First-principles data

Compound; Symmetry; Case; Theory; Remark; Result; experimental value
KAgPuCl6; P-31c, #163; -; r2SCAN+rVV10; -; "energy above hull 25 meV/atom; cohesive energy 3.59 eV/atom; density 3.71 g/cm³; formation energy with spin-orbit coupling -1.867 eV/atom"; -
Hg3S2Se; R3m, #160; -; HLE16; -; computed band gap 0.25 eV; -
ZrMoP; P-62m, #189; -; DFT-HSE06; -; computed band gap 0.00 eV; -
Li5In10As; P4/mmm, #123; -; r2SCAN+rVV10; -; "width of the hyperbolic range of photon energy 0.00 eV; chroma C* 1; lightness L* 92; redness a* -1; yellowness b* 0.0; least plasma energy over polarisations 3.13 eV"; -
MgCr5S8; I-4m2, #119; at 300 kelvin; DFT-r2SCAN; -; "cubic forces at classical thermal displacements percent of harmonic 16; four phonon percent of heat carrying phonons scattering 4; tunnelling percent of conductivity 2"; -
Ni3Pt2; P2_1/m, #11; -; DFT-r2SCAN; -; "states at the Fermi level per eV per atom of its element (Ni 3d) 0.75; states at the Fermi level per eV per atom of its element (Pt 5d) 0.58"; -
LiCl2; P-1, #2; -; r2SCAN+rVV10; -; energy of formation -1.45 eV per atom; -
Fr2EuF4; I4/mmm; -; DFT-r2SCAN; -; "mean Bader basin volume (Fr) 42.2 Å³; mean Bader basin volume (Eu) 18.0 Å³; mean Bader basin volume (F) 17.8 Å³"; -
Fe8As; I4/mmm; -; DFT-r2SCAN; -; "field gradient Vzz (As) 3.00 ×10²¹ V/m²; field gradient's asymmetry (As) 0.00; quadrupole coupling size (As) 22.5 MHz; highest NQR line (As) 11.3 MHz"; -
Sn3CuPd2; R-3c; -; DFT-r2SCAN; -; "density 8.891 g/cm³; mean distance to the nearest neighbour 2.664 Å; lattice constant a 7.126 Å; lattice constant c 16.12 Å; mean distance from the Pd site to its 8 nearest neighbours 2.724 Å"; -
monoclinic HfO2; -; N-Ta pair (N_O–Ta_Hf); DFT-r2SCAN; the host may rearrange around N_O–Ta_Hf(+5); transition level above valence band (+5/+3) 0.12 eV; -
TiO2-B; -; -; vdW-DF-cx; -; volume 11.9 Å³ per atom; TiO2 (P42/mnm): volume 10.39 Å³/atom (diffraction)